Simulation summary

[r²SCAN+rVV10] K6Ti2OS6 (P2_1/c): formation enthalpy = -1.75 eV per atom
[r²SCAN+D3(BJ)] Zr6AlN (R-3): formation enthalpy = -0.61 eV per atom
[r²SCAN] ZrSe (P63/mmc): formation enthalpy = -1.45 eV per atom
[r²SCAN+U+rVV10] RbCaMn2I8 (P-3): formation enthalpy = -1.07 eV per atom
[r²SCAN+U] Mg8V5O16 (Cm): formation enthalpy = -2.76 eV per atom
[r²SCAN] La5Pd2In19 (P4/mmm): formation enthalpy = -0.58 eV per atom
[r²SCAN+rVV10] PbSi2Ge3 (Imm2): formation enthalpy = 0.15 eV per atom
[r²SCAN+U] LiUBrF4 (C2/m): formation enthalpy = -3.34 eV per atom
[r²SCAN] B82 Ni2In: formation enthalpy = -0.01 eV per atom
[PBEsol] TaIrTiAl (F-43m) (remark: not the ground state): formation enthalpy = -0.44 eV per atom
[HSE06] AlPTeSe3 (P1) (remark: doubtful: it includes the strain energy of another functional's geometry): formation enthalpy = -0.38 eV per atom
[PBEsol] KTlGeCl5Br (Imm2): formation enthalpy = -1.17 eV per atom
[r²SCAN] LaNiPdSi2 (I-4m2): formation enthalpy = -0.84 eV per atom
[MACE-MPA-0 (machine-learned potential)] FeGa3 (P42/mnm): formation enthalpy = -0.22 eV per atom [lab value: formation enthalpy -99.2 kJ/mol (powder, 298 K, direct synthesis calorimetry)]
[r²SCAN] ScHf5P6 (C2/m): formation enthalpy = -1.44 eV per atom
[r²SCAN] Y2Pd2Zn3 (C2/m): formation enthalpy = -0.68 eV per atom
[r²SCAN] In4BNP4 (R3m): formation enthalpy = -0.02 eV per atom
[r²SCAN] Y2MnAg (P4/mmm): formation enthalpy = -0.16 eV per atom
[vdW-DF2] LiCa2CuO4 (P4/mmm): formation enthalpy = -2.38 eV per atom
[PBEsol] wurtzite CdSe: formation enthalpy = -0.57 eV per atom [lab value: formation enthalpy -144.8 kJ/mol (hexagonal, 298 K)]
[r²SCAN] Rb2HfF4Br2 (C2/m): formation enthalpy = -3.15 eV per atom
[r²SCAN] HfZrCu (Cmcm): formation enthalpy = -0.14 eV per atom
[r²SCAN] α-quartz-type GaAsO4: formation enthalpy = -1.65 eV per atom [lab value: formation enthalpy -240.6 kcal/mol (298 K)]
[r²SCAN+rVV10] Tl3SbS4 (P-1): formation enthalpy = -0.39 eV per atom